Formula & Symmetry & System & Theory & Remark & Result & experiment \\
\hline
MgCdSSe & R3m & - & DFT (PBEsol) & - & effective mass of electrons 0.15 m0 & - \\
K$_{2}$TlMnCl$_{8}$ & P-1 & - & r²SCAN+U+rVV10 shifted to the HSE06 gap & - & zero-frequency electronic refractive index 1.82; ε$_{∞}$ 3.33; refractive index at 589 nm 1.94; birefringence in the long-wavelength limit 0.179; birefringence at a wavelength of 589 nm 0.228; photon energy at which the direct absorption coefficient reaches 1 μm⁻¹ 2.24 eV & - \\
RbNaPb$_{2}$As$_{2}$ & P3m1 & (11-20) facet, 8.5 Å slab & r2SCAN meta-GGA & - & surface IP 3.4 eV & - \\
ScNb$_{2}$AlB$_{4}$ & P6$_{3}$/mmc & - & r2SCAN meta-GGA & - & net magnetic moment μ 0.0 μ_B/atom & - \\
melt-quenched amorphous Si$_{44}$Te$_{38}$Se$_{18}$ & - & - & r²SCAN with HSE06's shift & a learned potential made the glass; this method failed a lab check: Tauc gap, between like materials & calculated optical gap E$_{opt}$ from Tauc extrapolation 1.37 eV & - \\
MgTi$_{2}$Cr & P4/mmm & - & SevenNet-0 (machine-learned potential) & - & G$_{Hill}$ 41.48 GPa; isotropic Young's modulus in the Voigt–Reuss–Hill (VRH) scheme 111.1 GPa; single-crystal elastic constant C11 213.4 GPa; single-crystal elastic constant C12 78.70 GPa; single-crystal elastic constant C13 88.38 GPa; single-crystal elastic constant C33 130.1 GPa & - \\
AlGeO3 & P-31m & - & DD-RSH-CAM with spin-orbit coupling & - & calculated DD-RSH-CAM minimum direct gap minus fundamental gap 0.00 eV & - \\
BaMgAuGa$_{2}$ & Imm2 & - & r2SCAN meta-GGA & - & reflectivity at 450 nm 57 %; reflectivity at 550 nm 62 %; reflectivity at 633 nm 57 %; reflectivity at 650 nm 54 % & - \\
AgIn$_{2}$Ga$_{5}$ & P2$_{1}$/m & - & r2SCAN meta-GGA & - & density of electronic states at ε$_{F}$ 0.40 per eV per atom & - \\
Sc$_{6}$AlAs$_{2}$Se$_{3}$ & C2/m & - & r2SCAN meta-GGA & - & unscreened Drude ħω_p 3.15 eV; lowest of the three principal unscreened plasma energies 2.94 eV; lowest-energy plasmon 17.62 eV; solar absorptance α$_{s}$ (opaque) 57 %; T$_{vis}$ of a 10 nm film 45 %; width of the hyperbolic frequency range 0.00 eV & - \\
C$_{28}$H$_{15}$N$_{5}$ & P-1 & 1 GPa & HSE06+D3(BJ) & doubtful & calculated energy gap 0.4 eV & - \\
YAlSe3 & Pm & at 300 K & r²SCAN+rVV10 & - & median group velocity of heat-carrying phonons along the direction of lowest thermal conductivity 0.91 km s⁻¹; median phonon scattering time for heat-carrying modes in the direction of poorest heat conduction 10 ps & - \\
RbNa$_{5}$Be$_{8}$O$_{11}$ & P-1 & - & r2SCAN meta-GGA & - & effective mass of electrons 0.58 m0 & - \\
CaLaZn4 & Imm2 & - & r2SCAN meta-GGA & - & ε$_{1}$ at 633 nm -12; imaginary part of the dielectric function at 633 nm 17 & - \\
gamma-MnS & P63mc & - & r2SCAN meta-GGA & - & rms thermal displacement of Mn atoms parallel to c at 298 K 0.133 angstrom; root mean square atomic displacement (Mn, ⊥ c, 298 K) 0.130 angstrom; rms thermal displacement of S atoms parallel to c at 298 K 0.125 angstrom; root mean square atomic displacement (S, ⊥ c, 298 K) 0.123 angstrom & - \\
ordered InAs$_{0.25}$P$_{0.75}$ & I-42m & (110) facet & the study of adsorption in HSE06 (starting from r²SCAN+rVV10's structures) & - & DFT-HSE06 adsorption energy of atomic oxygen -0.10 eV; DFT-HSE06 adsorption energy of atomic sulfur -1.04 eV; HSE06 adsorption energy of O relative to that of S 0.941 eV & - \\
ScNi & Cmcm & - & r2SCAN meta-GGA & - & shear modulus G 30.0 GPa; tensile modulus 82.0 GPa; Poisson coefficient 0.37; density ρ 5.28 g/cm3; modulus of hydrostatic compression 98.4 GPa; universal anisotropy index A^U 0.88 & - \\
melt-quenched amorphous 72.2TiO$_{2}$·18.3La$_{2}$O$_{3}$·9.5SiO$_{2}$ & - & - & r2SCAN meta-GGA & a learned potential made the glass & static relative permittivity ε$_{r}$ 21.908 & - \\
Cd2Os2O7 & Fd-3m & - & r2SCAN meta-GGA & - & maximum local spin magnetic moment μ$_{spin}$ within a sphere 1.07 μ_B; relative energy of the lowest-lying non-altermagnetic spin structure (lowest altermagnet taken as zero) -24 meV per magnetic atom & ordered moment 0.59 μB (for Os, by neutron diffraction) \\
Ba$_{2}$IrRhNb$_{2}$F$_{2}$ & P-4m2 & - & PET-MAD-S 1.6 (machine-learned potential) & - & lowest optical-branch frequency at the BZ center (negative for an imaginary mode) -123.7 cm⁻¹ & - \\
amorphous ZrO2 & - & H on O's site, mean over sites & HSE06 hybrid DFT & this method failed its lab check; a learned potential made the glass; only 3 of 6 sites gave a value & effective electron–electron correlation energy U (charge state 0) -0.01 eV & - \\
La$_{2}$Ni$_{2}$O$_{5}$ & C2/c & - & r²SCAN+U shifted to the HSE06 gap & - & zero-frequency electronic refractive index 2.27; ε$_{∞}$ 5.16; refractive index at 589 nm 2.38; birefringence in the long-wavelength limit 0.077; birefringence at a wavelength of 589 nm 0.109; Abbe number V$_{d}$ 14 & - \\
V$_{3}$WMn$_{2}$ & P4/mmm & - & r2SCAN meta-GGA & may be wrong, to judge by measurements & Néel temperature 2110 K; mean-field transition temperature T$_{MF}$ 3190 K; T$_{CW}$ -5320 K; bandwidth of spin-wave excitations 884 meV; speed of the fastest magnons 210 km s⁻¹; lowest magnon propagation speed 150 km s⁻¹ & - \\
Cs$_{3}$NbSe$_{4}$ & Pnma & - & r²SCAN+rVV10 & - & calculated smallest direct band-gap energy E$_{g}$,dir 2.41 eV & - \\
BaHfN2 & P4/nmm & interstitial Hf, in the growth that favours it most & r²SCAN with HSE06 band edges & further charges may be stable & formation energy (charge +4, Fermi level at VBM) -3.64 eV; formation energy (charge +1, Fermi level at VBM) 3.04 eV; formation energy (charge 0, Fermi level at VBM) 5.32 eV & - \\
AlN & F-43m & interstitial N & r²SCAN with HSE06 band edges & further charges may be stable & (+2/+1) CTL above the VBM 0.70 eV; (+2/+1) CTL below the CBM 3.86 eV; (+1/0) CTL above the VBM 2.44 eV; donor ionization energy (+1/0) 2.11 eV; acceptor ionization energy (0/-1) 3.18 eV & - \\
ScRuMoO$_{6}$ & Cmm2 & - & r2SCAN meta-GGA & - & E$_{f}$ -2.2 eV per atom & - \\
LiNb2Te4 & P3m1 & - & r²SCAN+rVV10 & the magnetic order is undecided & net magnetic moment μ 0.0 μ_B/atom & - \\
MnPdPtO$_{6}$ & P-31c & - & r2SCAN meta-GGA & - & mean Bader atomic volume of manganese 7.2 Å3; mean Bader atomic volume of palladium 10.5 Å3; mean Bader atomic volume of platinum 11.8 Å3; mean Bader atomic volume of oxygen 10.1 Å3 & - \\
V$_{3}$Mn$_{4}$Si & R-3m & - & PET-OMat-S (machine-learned potential) & - & single-crystal elastic constant C44 128.4 GPa; Voigt-Reuss-Hill Poisson ratio ν$_{VRH}$ 0.259; isotropic aggregate V$_{P}$ 7.178 km s⁻¹; shear sound speed (polycrystalline) 4.096 km s⁻¹; Debye temperature from elastic constants 598.5 K & - \\
Ni$_{6}$BAs$_{2}$ & P-62m & - & r2SCAN meta-GGA & - & ε$_{1}$ at 633 nm 0.56; imaginary part of the dielectric function at 633 nm 30 & - \\
RbCuUS$_{4}$ & P-1 & - & r²SCAN shifted to the HSE06 gap & - & principal refractive index at 589 nm (32° from b) 2.71; RI at 589 nm (15° from the c axis) 3.46; 589 nm refractive index along an indicatrix axis inclined at 9° to a 3.63 & - \\